Computed values

At the r²SCAN+rVV10 level, CH2N4O (space group P41212) shows an average Bader volume of C of 3.9 Å^3, an average Bader volume of H of 2.2 Å^3, an average Bader volume of O of 17.8 Å^3 and an average Bader volume of N of 13.1 Å^3.
According to r²SCAN, the 121Sb Mössbauer spectrum of Zr2FePdSb2 (space group I-42d) has a Sb isomer shift relative to InSb of 2.58 mm/s, a quadrupole coupling eQV_zz at the Sb site of 1.53 mm/s, an electric field gradient (EFG) Vzz at antimony nuclei of -3.50 ×10²¹ V/m² and an asymmetry parameter η of the Sb EFG tensor of 0.84.
At the r²SCAN+rVV10 level, orthorhombic ScSbTe (space group Pnma) shows an elastic constant C11 of 118 GPa, an elastic constant C12 of 54.8 GPa, an elastic constant C13 of 44.7 GPa, an elastic constant C22 of 115 GPa, an elastic constant C23 of 41.3 GPa and an elastic constant C33 of 108 GPa.
At the r²SCAN level, hexagonal TlGaSiO4 (space group P6_3) shows a mn* parallel to the (001) plane of 0.81 m_0 and an effective mass of electrons along the crystallographic c axis of 0.79 m_0.
According to r²SCAN, orthorhombic Y3Mg2Au4 (space group Amm2) has a bare intraband plasma frequency ħω_p of 4.07 eV, a lowest unscreened intraband plasma energy over electric-field directions of 3.54 eV, an energy of the lowest plasmon mode of 11.80 eV, a quasi-static Q_LSPR (−ε1/ε2) at 633 nm of 0.26, a percentage of solar radiation absorbed by an opaque slab of 37 % and a visible light transmission (VLT) through a 10 nm film of 29 %.
According to GGA-PBEsol, the neutral V_Ga defect (next to 6 Ga, 1 In and 3 Zn) in rhombohedral Zn6InGa8 (space group R-3) (30-site supercell) has a mean outward displacement of first-shell atoms from the defect site of -0.094 Å and a largest displacement of a host atom of 0.263 Å.
At the r²SCAN with HSE06 band edges level, Sb on Zn's site in ZnSb2O4 (space group P42/mbc) (in the growth that favours it most) shows a midgap formation energy of 1.00 eV.
At the r²SCAN+rVV10 level, Ag2ZnSnTe3S (space group Cm) (at 300 K) shows a lattice heat conductivity of 0.98 W/m·K, an isotopically pure κph of 0.99 W/m·K, a phonon thermal conductivity for a grain size of 100 nm of 0.72 W/m·K, a lattice thermal diffusivity (D_lat) of 0.72 mm²/s, a volumetric heat capacity at constant volume of 1.37 MJ/(m³ K) and a heat-capacity-weighted anharmonic linewidth (% of frequency) of 5.0.
According to r²SCAN, cubic Ca3MgO (space group Pm-3m) has a density of 2.19 g cm⁻³, a formation energy with respect to competing phases of 84 meV atom⁻¹, a cohesive energy of the solid of 3.40 eV per atom and an electronic density of states at the Fermi level N(EF) of 0.52 per eV per atom.
At the GGA-PBEsol level, tetragonal Hf3C2N (space group I4/mmm) shows a lowest zone-centre optic mode frequency (negative when imaginary) of 135.9 1/cm, a phonon-limited basal-plane resistivity at room temperature of 12.18 μΩ cm, a ρph(300 K) along c of 12.19 μΩ cm, a dimensionless electron–phonon coupling λel-ph of 0.365 and an electron MFP at room temperature of 11.79 nm.
According to r²SCAN+rVV10, Co2MnSi(211) [Fm-3m] on Sn(110) [I4_1/amd] has a work of separation of 2.63 J/m2, a shortest film–substrate distance of 2.59 Å and a contact potential across the interface of -0.21 eV.
At the r²SCAN level, TaRuCoMg (space group F-43m) (on the lattice of TaRuCoZn) shows a net spin moment of 0.00 Bohr magnetons per atom.
According to HSEsol, Sn3GeSi2 (space group C2221) has a calculated energy band gap of 0.82 eV.
At the r²SCAN+rVV10 level, Pd7Se4(100) [P2_12_12] on AlN(11-20) [P6_3mc] shows a shortest film–substrate distance of 2.14 Å.
At the r²SCAN+rVV10 level, the ZrN(100)/1L GeS contact (remark: the sheet didn't stay whole) shows an unrelaxed work of adhesion of 1.26 J/m2, an out-of-plane spacing between the 2D layer and the electrode of 2.81 Å, a contact work function of 2.23 eV and a ΔE_vac on adding the sheet of 1.41 eV.
According to r²SCAN + spin-orbit coupling, monoclinic AgCuGa2Te2Se2 (space group C2) (remark: The undoped crystal's own electrons and holes change the coefficient by 10 μV/K or more up to 10¹⁸ per cm³ at 600 K and up to 10¹⁹ at 900 K, and the second set's often at heavier doping and lower temperature too. Those values, of which some even have their sign reversed, hang on the gap, and on giving electrons and holes the same relaxation time. r2SCAN usually makes a gap too narrow. HSE06 gives these bands a gap of 1.07 eV) has a ni at room temperature of 1.4e+14 per cm³, a ni at 600 K of 7.2e+16 per cm³ and a ni at 900 K of 8.8e+17 per cm³.
According to r²SCAN, orthorhombic ZrAuZn2 (space group Cmcm) has a reflectivity for light of wavelength 450 nm of 54 %, a reflectivity for light of wavelength 550 nm of 56 %, a reflectivity for light of wavelength 633 nm of 56 % and a reflectivity for light of wavelength 650 nm of 54 %.
According to PBEsol+D3(BJ), monoclinic C22F14 (space group C2/m) has a calculated Eg^dir of 2.230 eV. In experiments on C22F14 (P21/c), the optical gap is 1.78 eV (film, spectroscopic ellipsometry).
At the r²SCAN level, orthorhombic NbCuGe (space group Pnma) shows a formation enthalpy of -0.33 eV per atom.
At the r²SCAN level, Ba2PoO4 (space group I4/mmm) shows an electric field gradient (EFG) Vzz at barium nuclei of -10.9 ×10²¹ V/m², an asymmetry parameter η of the Ba EFG tensor of 0.00, an absolute value of the nuclear quadrupole coupling constant of barium of 62.0 MHz, a position of the highest-frequency peak in the barium NQR spectrum of 31.0 MHz, an electric field gradient (EFG) Vzz at polonium nuclei of -14.4 ×10²¹ V/m² and an asymmetry parameter η of the Po EFG tensor of 0.00.
At the r²SCAN level, alpha-KYbW2O8 shows an electric field gradient (EFG) Vzz at potassium nuclei of 0.61 ×10²¹ V/m², an asymmetry parameter η of the K EFG tensor of 0.06, an absolute value of the nuclear quadrupole coupling constant of potassium of 0.888 MHz, a position of the highest-frequency peak in the potassium NQR spectrum of 0.444 MHz, an electric field gradient (EFG) Vzz at tungsten nuclei of 28.5 ×10²¹ V/m² and an asymmetry parameter η of the W EFG tensor of 0.81.
At the GGA-PBEsol level, orthorhombic VSi2 (space group Cmcm) shows a lowest zone-centre optic mode frequency (negative when imaginary) of 153.9 1/cm.
At the r²SCAN level, tetragonal ScV2Ga4 (space group I4/mmm) shows a max. atomic moment of 1.57 μB, a spontaneous magnetization of 0.00 T, a modulus of the electron spin polarization P(EF) of 0.00 % and a FM stabilisation energy against the most favourable competing order of -115 meV per magnetic atom.
At the r²SCAN level, hexagonal Ba2Sr3Al5Ge (space group P-6m2) shows a bare intraband plasma frequency ħω_p of 2.13 eV, a lowest unscreened intraband plasma energy over electric-field directions of 1.56 eV, an energy of the lowest plasmon mode of 10.46 eV, a percentage of solar radiation absorbed by an opaque slab of 46 %, a visible light transmission (VLT) through a 10 nm film of 25 % and an energy width ΔE of the hyperbolic window of 0.00 eV.